Simulation summary

[phonons at Γ and the response to a field (r2SCAN+rVV10)] Rb2PtSe2 (Immm, no. 71), temperature: 300, bands: hse06, carriers: holes, doping: 19: DC dielectric constant specified in the AMSET settings = 8.2, ħω_po = 14 meV
[DFT (PBEsol)] Na2NbNO6 (R32): unit-cell edge length a = 5.570 Å, unit cell dimension c = 16.00 Å, ρ = 2.883 g cm⁻³, avg. NN distance r_NN = 1.674 Å, shortest Na nearest-neighbour distance = 2.263 Å, longest Na–X distance (X = first-shell neighbor) = 2.263 Å
[HSE06 hybrid DFT] KNb(BO3)2 (R-3): calculated E_g = 4.33 eV
[r2SCAN+rVV10] BiPtCl (P4/nmm, no. 129): atomic volume = 22.8 Å³ per atom
[HSE06 hybrid DFT] KNaB2S4 (P-1): calculated E_g = 3.85 eV
[r2SCAN meta-GGA] NiPtInSb (P3m1, no. 156): ρ = 10.89 g cm⁻³, formation energy with respect to competing phases = 21 meV atom⁻¹, E_coh = 4.24 eV per atom, total DOS at the Fermi energy = 0.43 per eV per atom
[HSE06 hybrid DFT] CsKGe2Cl6 (Fm-3m): calculated smallest direct gap = 1.17 eV
[r2SCAN meta-GGA] TaO(PO4) (P4/n, no. 85): total magnetic moment per atom = 0.00 μ_B/atom
[DFT (PBE)] DyPd2In (Fm-3m, no. 225): bulk modulus B_0 = 104 GPa
[mBJ] BN (F-43m, no. 216), (110)-plane biaxial strain: +3%, cell clamped out of plane: effective mass of electrons = 0.41 m0
[r2SCAN+U] Cs2CaCoO4 (P21/m): atomic volume = 19.7 Å³ per atom
[MEAM (force field)] B2 NiAl (Pm-3m, no. 221): atomic volume = 11.9 Å³ per atom [experiment: volume = 11.96 Å³/atom (diffraction)]